Simulation summary

- SbAsSe4 (Cm): r2SCAN+rVV10 volume 25 Å³/atom
- pyrite-type ZnSe2 (Pa-3): DFT-LDA volume 20 Å³/atom
- La2Ni2O5 (C2/c): r2SCAN+U volume 13 Å³/atom
- Ga2IrCr (Fm-3m): r2SCAN meta-GGA volume 14 Å³/atom
- RhPt2 (I4/mmm): HISS volume 15 Å³/atom
- RaGe2Te3Se2 (Fd-3m): r2SCAN+rVV10 volume 33 Å³/atom
- Ti3ZrS8 (R-3m): DFT (PBEsol) volume 20 Å³/atom
- Y2S6O21 (P-1): r2SCAN meta-GGA volume 13 Å³/atom
- B2 TiRu (Pm-3m): r2SCAN meta-GGA volume 14 Å³/atom; vs experimental value: volume = 14.47 Å³/atom (diffraction)
- HfBi2PbO6 (R3): DFT (PBEsol) volume 16 Å³/atom
- Sr3ZnO4 (Pm-3m): TM volume 16 Å³/atom
- Pd7Fe2 (Fmmm): r2SCAN meta-GGA volume 14 Å³/atom